Simulation summary

Calculations on rhombohedral CsPt2Se3 (space group R-3m) with DFT (PBE) yield a density of 7.01 g/cm³, an energy above competing phases of -35 meV/atom and a cohesive energy of 3.95 eV/atom.
With r2SCAN meta-GGA, we obtain for Na2AuBi (space group Cmcm) (temperature: 600, carriers: electrons, doping: 19) an electronic permittivity, as AMSET was given it of 17.3.
With r²SCAN+rVV10, we obtain for trigonal KAgPdF6 (space group P312) a net magnetic moment of 0.0 μB per atom.
With r2SCAN meta-GGA, we obtain for Li4PtAg (space group P-3m1) a formation energy of -0.3 eV per atom.
Experiment gives CrO(OH) (bracewellite, Pnma) a density of 4.286 g/cm³ (calculated from X-ray cell). With r²SCAN+rVV10, we obtain for tetragonal chromium oxide hydroxide (space group P41) a density of 4.13 g/cm³, an energy above competing phases of 148 meV/atom and a cohesive energy of 4.78 eV/atom.
With r2SCAN meta-GGA, we obtain for TiMo (space group P4/nmm) a density of 7.35 g/cm³, a cohesive energy of 5.23 eV/atom and a states at Fermi level of 0.795 per eV per atom.
Calculations on N-doped Cu2O (10^15 cm⁻³) grown at 650 °C with an anion share of 0 with r²SCAN yield a log10 of the holes per cm³ of 19.27, a log10 of the compensating charge per cm³ of 14.23 and a supersaturation of -0.115 eV.
Calculations on a neutral W vacancy in monoclinic TaWSi4 (space group C2/m) (36-atom simulation cell) with DFT (PBEsol) yield a density of states within about 0.4 eV of the Fermi level of 0.299 states/eV per atom.
Calculations on KTa4O9F3 (space group P213) with PBEsol, for one domain at 0 K yield a size of the longitudinal piezoelectric coefficient d along c of 0.0 pC/N.
Calculations on orthorhombic Sr2CaBr6 (space group Pnnm) with r²SCAN+rVV10 yield a net magnetic moment of 0.0 μB per atom.
With DFT (PBEsol), we obtain for monoclinic MoSeO4 (space group P2/m) a density of states within about 0.4 eV of the Fermi level of 0.401 states/eV per atom and a largest spin moment on one atom of 0.955 μB.
With r²SCAN+rVV10, we obtain for orthorhombic Mn2O3F (space group Amm2) a volume of 10 Å³ per atom.
With a learned potential, quasi-harmonic to first order, on a structure that the potential relaxed and DFT didn't, we obtain for BaLa12Ru4 (space group Im-3) a mean linear thermal expansion at 300 K by a learned potential of 7.3 10⁻⁶/K, a mean linear thermal expansion from 300 to 1000 K by a learned potential of 7.4 10⁻⁶/K, a mean Grüneisen parameter at 300 K by a learned potential of 0.51, a thermal pressure coefficient at 300 K by a learned potential of 0.60 MPa/K, a thermal expansion along a at 300 K by a learned potential of 7.3 10⁻⁶/K and a thermal expansion along b at 300 K by a learned potential of 7.3 10⁻⁶/K.
Experimentally, unstrained AlP (F-43m) has a band gap of 2.5 eV (0 K). With GW (G0W0 from PBE), we obtain for AlP (space group F-43m) (on the lattice of AlAs) a computed band gap of 2.5 eV.
With SevenNet-0 (machine-learned potential), we obtain for chalcopyrite GaAlAs2 (space group I-42d) a bulk modulus of 63 GPa.
Measurements on Rb2PtC2 (P-3m1) find a volume of 26.08 Å³/atom (diffraction). With PET-OMAD-S (machine-learned potential), we obtain for trigonal Rb2PtC2 (space group P-3m1) a volume of 26 Å³ per atom.
Calculations on NaAg4Mn2Cl12 (space group P2/m) with r²SCAN+U+rVV10 yield a net magnetic moment of 0.4 μB per atom.
Calculations on K5V10O4F17 (space group P1) with r²SCAN+U yield a volume of 14 Å³ per atom.
Calculations on CsCl-type ruthenium monosilicide with r2SCAN meta-GGA yield a volume of 12 Å³ per atom.
Calculations on famatinite-type Cu3AsSe4 with r²SCAN+rVV10 yield a bulk modulus of 72 GPa.
With r2SCAN meta-GGA, we obtain for cubic CoCuAl2 (space group Fm-3m) a formation energy of -0.3 eV per atom.
With DFT (PBEsol), we obtain for ScGaN2 (space group R-3m) (+1% biaxial strain in the (0001) plane, other dimensions held) an energy relative to the unstrained cell of 3.425 meV/atom and a mean in-plane stress, positive in tension of 5.400 GPa.
With r2SCAN meta-GGA, we obtain for tetragonal YLuAl2O6 (space group I-42m) (at 10 GPa) a lowest optical phonon at the zone centre (negative if imaginary) of -182.4 cm⁻¹.
Calculations on NaYS2 (space group R-3m) with DFT-LDA yield a shear modulus (Hill average) of 34.75 GPa, a Young's modulus (Hill average) of 85.80 GPa, an elastic constant C11 of 120.5 GPa, an elastic constant C12 of 31.95 GPa and an elastic constant C13 of 29.48 GPa.